SG4 run on Ca6Ge2O (space group Fm-3m), using the Ca6Sn2O cell parameters finished: min. optical phonon freq. at Γ (imag. as negative) = -69.71 1/cm
PBEsol run on Cr2Pd3Pt3 (space group Fmmm), non-spin-polarized finished: atomic volume = 14 A^3/atom
r2SCAN + SOC run on Zn4BeS5 (space group I-4m2), conduction electrons finished: maximum PF/τ at room temperature with a Seebeck coefficient of at least 100 μV/K in magnitude = 1.9 ×10¹⁰ W/(m K² s), maximum PF/τ at 600 K with a Seebeck coefficient of at least 100 μV/K in magnitude = 5.2 ×10¹⁰ W/(m K² s)
QSGW with the vertex run on BiSeI (space group Pnma), cell and ions relaxed in r2SCAN+rVV10 finished: theoretical band gap E_g = 2.4 eV; vs experimental value: band gap = 1.29 eV (powder, diffuse reflectance)
r2SCAN+rVV10 shifted to the HSE06 gap run on NbOF3 (space group P-1) finished: E_onset (direct absorption, α = 1/μm) = 5.75 eV, theoretical absorption threshold measured from the band-gap energy = 0.30 eV, E_onset (direct absorption, α = 10/μm) = 6.22 eV, α at 589 nm (direct transitions only) = 0.00 per μm, ideal solar cell efficiency η (thickness L = 0.5 μm, direct absorption) = 0.0 %
r²SCAN run on SmRhSn (space group P-62m) finished: rigidity modulus = 30.9 GPa, modulus of elasticity in tension = 84.8 GPa, lateral contraction ratio ν = 0.37, ρ = 9.50 g cm⁻³, inverse volume compressibility = 112 GPa, Ranganathan–Ostoja-Starzewski anisotropy index = 3.0
r²SCAN run on Ca5Mg3 (space group P4/mmm) finished: avg. Bader charge (Ca) = 1.10 e, avg. Bader charge (Mg) = -1.84 e
PBEsol run on Y2ZnAl3 (space group P3m1) finished: min. optical phonon freq. at Γ (imag. as negative) = 94.37 1/cm, basal-plane ρ_e-ph at room temperature = 30.70 μΩ-cm, 300 K lattice-scattering resistivity along c = 99.88 μΩ-cm, electron-phonon coupling constant λ = 0.445, electronic mean free path at room temperature = 5.954 nm
r²SCAN run on Ta4AuSiC2 (space group P-6m2) finished: electronic density of states N(E_F) with SO coupling = 0.38 per eV per atom
r²SCAN run on Sr4TiSnO8 (space group C2/m) finished: mean Sn–neighbor distance (6 nearest neighbors) = 2.041 Å, mean Ti–neighbor distance (6 nearest neighbors) = 1.958 Å
OFR2 run on B2 TmZn finished: bulk modulus K = 76 GPa; vs experimental value: bulk modulus = 70.7 GPa (300 K)
HSE06 run on Mg4Se3S (space group Pm-3m) finished: ε_inf = 5.64, refractive index n = 2.38, linear birefringence = 0.000, reflectivity below the band gap = 0.166, high-frequency polarizability α_∞ = 23.0 Å³ per formula unit
HSE06 run on KH4C2PO6 (space group P21) finished: theoretical minimum vertical gap between the valence and conduction bands = 7.14 eV, theoretical E_gap with SO coupling = 7.08 eV
r²SCAN run on Mg3PtAu (space group Fmmm) finished: N(E_F) = 0.34 per eV per atom
PBEsol run on zinc-blende ZnS (space group F-43m), +2% biaxial strain in (110), no Poisson relaxation finished: E(ε) − E(0) = 6.958 meV per atom, average in-plane stress (tensile positive) = 3.429 GPa
r2SCAN+rVV10 run on C18H12FeN5O3 (space group P21) finished: electric field gradient V_zz at Fe = 9.35 ×10²¹ V/m², (V_xx − V_yy)/V_zz at the Fe site = 0.16
r2SCAN+U run on KCrSnO4 (space group Pm) finished: E_above_hull = 19 meV per atom, ρ = 4.40 g cm⁻³, formation energy with SOC = -2.089 eV per atom
r2SCAN+U run on perovskite YFeO3, temperature: 600 K finished: percentage ratio of third-order to harmonic forces under classical thermal sampling = 20, four-phonon share of heat-carrying phonon scattering in per cent = 14, tunnelling contribution as a percentage of thermal conductivity = 26
r²SCAN run on MgTaNi2 (space group P4/mmm) finished: magnitude of e²qQ/h at the Ni site = 2.35 MHz, frequency of the uppermost Ni NQR line = 1.17 MHz, electric field gradient V_zz at Mg = -0.04 ×10²¹ V/m², (V_xx − V_yy)/V_zz at the Mg site = 0.00, magnitude of e²qQ/h at the Mg site = 0.207 MHz, frequency of the uppermost Mg NQR line = 0.062 MHz
r2SCAN+rVV10 run on RbTlCuCl4 (space group P21/m) finished: net spin moment = 0.0 Bohr magnetons per atom
r²SCAN run on YSc2Mg8 (space group C2/m) finished: Y 4d projected DOS at the Fermi level (states/eV per Y atom) = 1.28, Sc 3d projected DOS at the Fermi level (states/eV per Sc atom) = 1.57
vdW-DF3-opt2 run on Ti3GeC2 (space group P63/mmc) (remark: the same as without the splitting, since it is a metal in vdW-DF3-opt2) finished: maximum phonon frequency at Γ with the non-analytical term correction = 669 1/cm
r2SCAN+U shifted to the HSE06 gap run on W2O2(PO4)(P2O7) (space group P-1) finished: theoretical absorption threshold measured from the band-gap energy = 0.14 eV, E_onset (direct absorption, α = 10/μm) = 4.28 eV, α at 589 nm (direct transitions only) = 0.00 per μm, ideal solar cell efficiency η (thickness L = 0.5 μm, direct absorption) = 8.3 %
CCSD(T) embedded in RPA+ run on HfZrO4, neutral O vacancy (on the site with bonds of Hf 2.04, Hf 2.14, Zr 2.17 Å), ordered ferroelectric, charge 0 (remark: this method missed its lab check) finished: formation energy referenced to half an isolated O2 molecule = 6.99 eV
DSH run on delafossite AgAlO2 (space group R-3m) finished: theoretical direct gap E_g,dir = 5.022 eV, median optical excitation energy = 7.332 eV
r²SCAN run on TiC contact to β-Ga2O3(001) finished: interfacial energy γ = 0.31 J/m²
r2SCAN+rVV10 run on Er2ScIn3Te6 (space group C2/m) finished: electronic density of states N(E_F) with SO coupling = 0.06 per eV per atom
SevenNet-0 (machine-learned potential) run on Y2BiSbTe6 (space group Pm) finished: min. optical phonon freq. at Γ (imag. as negative) = 27.17 1/cm
r2SCAN+U run on BiCrSnO6 (space group P42nm) finished: average on-site plus induced spin moment μ_s per Cr = 3 μB
r²SCAN run on thomsenolite (NaCaAlF6·H2O) finished: root-mean-square displacement of Na along one axis at 298 K = 0.125 Å, root-mean-square displacement of Ca along one axis at 298 K = 0.083 Å, root-mean-square displacement of Al along one axis at 298 K = 0.077 Å, root-mean-square displacement of O along one axis at 298 K = 0.104 Å, root-mean-square displacement of H along one axis at 298 K = 0.176 Å, root-mean-square displacement of F along one axis at 298 K = 0.107 Å
PBEsol run on Sn2CGe (space group Fmm2) finished: atomic volume = 25 A^3/atom
PBEsol run on In3Ga2AlP6 (space group Pmm2) finished: speed of sound (longitudinal, polycrystalline) = 5.489 km s⁻¹, transverse sound velocity v_t of the polycrystalline aggregate = 3.048 km s⁻¹, Debye temperature from elastic wave velocities = 357.0 K